Simulation summary

Compound & Space group & System & Method & V/N [Å³ per atom] & experimental value \\
\hline
IrLaP$_{2}$Pt & P4/nmm, #129 & - & r2SCAN & 17.5 & - \\
In2Se3 & Cm & - & r2SCAN+D3(BJ)-ATM & 26.3 & In2Se3 (R-3m): volume = 27.85 Å³/atom (diffraction) \\
Cs$_{2}$HfO$_{12}$W$_{3}$ & C2, #5 & - & r2SCAN & 15.9 & - \\
Rb2AuVSe4 & Fddd & - & r2SCAN+rVV10 & 29.7 & - \\
HfMg$_{2}$Rh$_{3}$ & P4/mmm, #123 & - & r2SCAN & 15.6 & - \\
Au$_{2}$CuMg$_{2}$Sc$_{2}$Zn & P$\bar{4}$m2, #115 & - & r2SCAN & 17.6 & - \\
MgGa2SiP4 & I-42m & - & r2SCAN+rVV10 & 20.4 & - \\
V4As2CN & P-3m1 & - & PET-OMAD-S (machine-learned potential) & 11.5 & - \\
CuLi$_{4}$Mg$_{2}$Rb$_{5}$S$_{9}$TeZn$_{3}$ & Imm2, #44 & - & r2SCAN+rVV10 & 22.4 & - \\
MoRu5 & Cmmm & +1% biaxial strain in the (001) plane & PET-OMat-S (machine-learned potential) & 14.3 & - \\
Co$_{3}$Cu$_{5}$Ni$_{6}$ & Cm, #8 & - & EAM (force field) & 11.4 & - \\
IrY$_{3}$ & Pnma, #62 & - & PET-OMAD-S (machine-learned potential) & 25.9 & - \\
B2 ZrCo & Pm-3m & - & r2SCAN+rVV10 & 16.4 & volume = 16.09 Å³/atom (diffraction) \\
F$_{6}$LiVZn & P321, #150 & - & r2SCAN+U & 10.7 & - \\
Ag$_{2}$F$_{8}$Tc & C2/m, #12 & - & r2SCAN+rVV10 & 13.9 & - \\
MgNbZn$_{2}$ & Fm$\bar{3}$m, #225 & - & LDA & 15.3 & - \\
Ba$_{4}$BiOSb & I4mm, #107 & - & r2SCAN & 37.4 & - \\
Sn3BiAs4 & Cmmm & - & r2SCAN+rVV10 & 24.2 & - \\
AgPt$_{7}$ & Fm$\bar{3}$m, #225 & - & HSE06 & 15.3 & - \\
Ca4Pt & Pm-3m & - & vdW-DF3-opt2 & 35.2 & - \\
YPSe4 & P21/c & - & r2SCAN+rVV10 & 27.1 & - \\
SmCr4Al8 & I4/mmm & - & r2SCAN & 16.4 & - \\
Cu$_{3}$Ni$_{2}$Pd$_{4}$Sn$_{3}$ & P3m1, #156 & at a pressure of 6 GPa & PBEsol & 14.0 & - \\
NaAt·2H$_{2}$O & P$\bar{1}$, #2 & - & r2SCAN+rVV10 & 15.6 & - \\
U-Fe-Zn compound UFe₂Zn₂₀ & Fd-3m & - & r2SCAN & 14.8 & - \\
MnPbPd$_{2}$ & Fm$\bar{3}$m, #225 & (001) biaxial strain, ε = -1.2% & HSE06 & 17.4 & - \\
BrCsF$_{2}$ & C2/m, #12 & - & PET-MAD-S 1.6 (machine-learned potential) & 30.6 & - \\
Al$_{2}$AsCuS$_{2}$ & I$\bar{4}$m2, #119 & - & N12 & 19.3 & - \\
CoFeNi$_{5}$Pd$_{4}$ & Cm, #8 & (001) biaxial strain, ε = +1.5% & SevenNet-0 (machine-learned potential) & 12.8 & - \\
As$_{2}$GaSc$_{6}$ & P$\bar{6}$2m, #189 & - & r2SCAN & 20.6 & - \\
GaPd$_{2}$SrZn & I$\bar{4}$m2, #119 & - & r2SCAN & 20.1 & - \\
HfNI & Pmmn & - & r2SCAN+rVV10 & 23.7 & - \\